Computed values

* rhombohedral Ra$_{2}$LaBiO$_{6}$ (radium lanthanum bismuth oxide) (R$\bar{3}$, no. 148): PET-MAD-S 1.6 (machine-learned potential) (remark: doubtful: the cell is unstable against strain in DFT) incompressibility 112 GPa
* orthorhombic BiInTe (bismuth indium telluride) (Pnma, no. 62): DFT-r2SCAN lattice contribution to the thermal conductivity along a at 300 K (Boltzmann transport, r2SCAN functional) 1.64 W/(m K), component of the lattice thermal conductivity tensor along b at 300 K (DFT-r2SCAN, BTE) 4.40 W/(m K), c-axis phonon thermal conductivity κ$_{ph}$ at T = 300 K (Boltzmann transport equation, r²SCAN meta-GGA) 0.93 W/(m K), κ-weighted median phonon MFP (r2SCAN, BTE, 300 K) 40.3 nm, average LTC at 300 K excluding isotope scattering, from r2SCAN Boltzmann transport calculations 2.34 W/(m K), τ$_{4ph}$⁻¹/τ$_{tot}$⁻¹ for heat-carrying modes (r2SCAN-BTE, T = 300 K) 11.1 %
* α-BeH$_{2}$: DFT-HSE06 V/N 7.8 Å^3/atom [measured: volume 8.09 Å³/atom (diffraction)]
* Fe2GaO4 (C2/c): r²SCAN+U energy separation to the next valence band of the same spin 0.04 eV
* orthorhombic ScAgHfS$_{4}$ (scandium silver hafnium sulfide) (Imma, no. 74), -3% [010] uniaxial strain, lateral dimensions fixed: DFT-r2SCAN calculated bandgap 0.97 eV
* tetragonal ZrSiO$_{4}$ (I4$_{1}$/amd, no. 141), V$_{\mathrm{O}}$ center, growth conditions most conducive to defect formation: r²SCAN with HSE06 band edges (remark: further charges may be stable) defect formation energy at mid-gap 1.39 eV
* amorphous SiO$_{2}$/HfO$_{2}$ stack with an oxide layer whose cations are 75% dysprosium and 25% lanthanum: DFT-r2SCAN (remark: a learned potential made the glass) threshold voltage shift ΔV$_{th}$ -0.403 V, thickness increase 2.62 Å, energy difference ΔE per cation relative to the parent oxide crystal -0.207 eV
* TiC(100) [Fm$\bar{3}$m] on a CdTe(100) [F$\bar{4}$3m] substrate: r²SCAN+rVV10 with HSE06 band edges (remark: this method failed a lab check: a barrier's change between two metals on one substrate) n-type Schottky barrier height 1.00 eV, p-type Schottky barrier height 0.29 eV
* orthorhombic HgAuUTe$_{3}$ (mercury gold uranium telluride) (Cmcm, no. 63): r²SCAN+rVV10 Drude plasma frequency 1.97 eV, v$_{F}$,rms 3.84 ×10⁵ m/s, λ × ρ$_{0}$ 52.6 ×10⁻¹⁶ Ω m², ω$_{p}$,min 1.07 eV, ω$_{p}$,max 3.04 eV, ρλ product along the best axis 23.1 ×10⁻¹⁶ Ω m²
* cubic Mo$_{6}$PtGa intermetallic (Pm$\bar{3}$, no. 200), neutral V$_{\mathrm{Ga}}$ center, 32-atom host supercell, chemical potentials taken from the elemental phases: DFT-r2SCAN formation energy E$_{f}$ 3.76 eV
* Ti2CN (R-3m): DFT-r2SCAN a-axis resistivity at 300 K 13 μΩ·cm, resistivity parallel to c at 300 K 14 μΩ·cm
* rhombohedral Hf$_{3}$Al$_{2}$B$_{4}$ (hafnium aluminum boride) (R32, no. 155): DFT-HSE06 enthalpy of formation -0.57 eV atom⁻¹
* monoclinic MgSiSe$_{3}$ (P2$_{1}$/c, no. 14): r²SCAN+rVV10 elastic stiffness C46 2.4 GPa
* orthorhombic CrO$_{3}$ (chromium oxide) (Amm2, no. 38): r²SCAN+rVV10 n-type DOS effective mass 2.3 m_e, electron effective density of states (Nc) at 300 K 8.5e+19 per cm³, E$_{CB2}$ − E$_{CB1}$ 0.53 eV, hole effective mass 2.2 m_e, hole DOS mass m$_{dh}$ 5.0 m_e, effective valence band density of states (300 K) 2.8e+20 per cm³
* Cs3KRb2O6 (Imm2), +1.2% biaxial strain in the (001) plane: DFT-PBEsol calculated bandgap 1.73 eV
* tetragonal RhRuTaO$_{6}$ (rhodium ruthenium tantalum oxide) (P4$_{2}$nm, no. 102): DFT-HSE06 calculated minimum direct energy gap 1.86 eV
* monoclinic YNpBr$_{6}$ (yttrium neptunium bromide) (C2, no. 5): r²SCAN+rVV10 magnetization 0.16 T
* non-crystalline ZrO$_{2}$–HfO$_{2}$–Nb$_{2}$O$_{5}$ (56.2 mol% ZrO$_{2}$, 31.5 mol% HfO$_{2}$, 12.4 mol% Nb$_{2}$O$_{5}$): r²SCAN with HSE06's shift (remark: a learned potential made the glass) calculated Tauc band gap 4.464 eV, n at 633 nm 2.188
* tetragonal WFe$_{2}$Ni intermetallic (P4/mmm, no. 123): DFT-PBEsol incompressibility 238 GPa
* orthorhombic CaGeO$_{3}$ (Imma, no. 74): DFT-r2SCAN V/N 10.4 Å^3/atom [measured: CaGeO3 (Pnma): volume 10.32 Å³/atom (diffraction)]
* Mg3Ru2In2 (R-3m): MACE-MPA-0 (machine-learned potential) V/N 18.4 Å^3/atom
* triclinic Ag$_{2}$SnAsSe$_{2}$S$_{2}$ (P1, no. 1), 1/1 superlattice: DFT-r2SCAN V/N 22.2 Å^3/atom
* rhombohedral KLi$_{2}$Ga$_{2}$Ge$_{2}$ (potassium lithium gallium germanide) (R$\bar{3}$m, no. 166): DFT-r2SCAN potassium electric field gradient (V$_{zz}$) -0.64 ×10²¹ V/m², asymmetry parameter η of the K EFG tensor 0.00, absolute value of eQV_zz/h at the potassium nucleus 0.927 MHz, highest K NQR frequency 0.464 MHz, lithium electric field gradient (V$_{zz}$) -0.04 ×10²¹ V/m², gallium electric field gradient (V$_{zz}$) 6.52 ×10²¹ V/m²
* trigonal CrRh$_{2}$O$_{6}$ (chromium rhodium oxide) (P$\bar{3}$1m, no. 162): DFT-r2SCAN R at λ = 450 nm 29 %, R at λ = 550 nm 30 %, R at λ = 633 nm 26 %, R at λ = 650 nm 25 %
* FeP2O7 (P21): r²SCAN+U incompressibility 59 GPa
* monoclinic Ag$_{3}$MgCl$_{8}$ (silver magnesium chloride) (C2/m, no. 12): r²SCAN+rVV10 enthalpy of formation -0.97 eV atom⁻¹
* Cs2Pd3Se4 (Fmmm): r²SCAN + spin-orbit coupling (remark: The undoped crystal's own electrons and holes change the coefficient by 10 μV/K or more up to 10¹⁸ per cm³ at 900 K, and the second set's often at heavier doping and lower temperature too. Those values hang on the gap, and on giving electrons and holes the same relaxation time. r2SCAN usually makes a gap too narrow. HSE06 gives these bands a gap of 1.80 eV) intrinsic electrical conductivity in the a direction divided by the relaxation time at 600 K 0.00016 ×10¹⁸ per Ω m s, intrinsic electrical conductivity in the a direction divided by the relaxation time at 900 K 0.012 ×10¹⁸ per Ω m s, intrinsic σ/τ along b at 600 K 0.00015 ×10¹⁸ per Ω m s, intrinsic σ/τ along b at 900 K 0.011 ×10¹⁸ per Ω m s, undoped conductivity σ along lattice vector c divided by scattering time τ at 600 K 9.8e-05 ×10¹⁸ per Ω m s, undoped conductivity σ along lattice vector c divided by scattering time τ at 900 K 0.0076 ×10¹⁸ per Ω m s
* monoclinic Ba$_{2}$GdCu$_{5}$S$_{6}$ (barium gadolinium copper sulfide) (C2/m, no. 12): DFT-r2SCAN hole effective mass along the b axis 0.52 m_e, hole effective mass at 11° from the c* axis 1.8 m_e, valence-band hole effective mass at an angle of 11° to a 3.6 m_e
* monoclinic InAl$_{3}$PAs$_{3}$ (Pm, no. 6), neutral P$_{\mathrm{i}}$ center, 32-atom host supercell, chemical potentials taken from the elemental phases: DFT-HSE06 (remark: doubtful: it includes the strain energy of another functional's geometry) formation energy E$_{f}$ 3.23 eV
* AcHIBr (R3m): r²SCAN+rVV10 shear modulus G 13.8 GPa, modulus of elasticity in tension 34.3 GPa, Poisson's ratio ν 0.24, ρ 5.98 g/cc, bulk modulus B 19.2 GPa, Ranganathan–Ostoja-Starzewski anisotropy index 2.8
* monoclinic C$_{16}$H$_{15}$FN$_{2}$Pd (C2/c, no. 15): DFT-HSE06 calculated bandgap 3.81 eV
* monoclinic Pd$_{8}$InP$_{2}$ (palladium indium phosphide) (C2/m, no. 12): DFT-r2SCAN Pd 4d orbital occupancy per atom 9.2, barycentre of the filled part of the Pd 4d band referenced to the Fermi energy -3.16 eV, In 5s orbital occupancy per atom 1.2, barycentre of the filled part of the In 5s band referenced to the Fermi energy -6.28 eV, In 5p orbital occupancy per atom 2.0, barycentre of the filled part of the In 5p band referenced to the Fermi energy -3.45 eV